Li3SrCaPN4 in P21, site: Sr by an estimate of Ce³⁺'s light (r²SCAN+U ΔSCF and a learned potential's force constants) => estimated Ce³⁺ Stokes shift 0.28 eV, estimated bandwidth of each component of the Ce³⁺ emission doublet at 300 K 219 meV
NaLa$_{2}$Al$_{3}$Hf$_{2}$O$_{12}$ in I4$_{1}$/acd by an estimate of Ce³⁺'s light (PBEsol ΔSCF and a learned potential's force constants) => estimated Ce³⁺ Stokes shift 0.23 eV, estimated bandwidth of each component of the Ce³⁺ emission doublet at 300 K 208 meV
CaLaAlSiN4 in P21 by an estimate of Ce³⁺'s light (r²SCAN+U ΔSCF and a learned potential's force constants) => estimated Ce³⁺ Stokes shift 0.22 eV, estimated bandwidth of each component of the Ce³⁺ emission doublet at 300 K 193 meV
Gd2GeB2O8 in Pbcn by an estimate of Ce³⁺'s light (r²SCAN+U ΔSCF and a learned potential's force constants) => estimated Ce³⁺ Stokes shift 0.44 eV, estimated bandwidth of each component of the Ce³⁺ emission doublet at 300 K 272 meV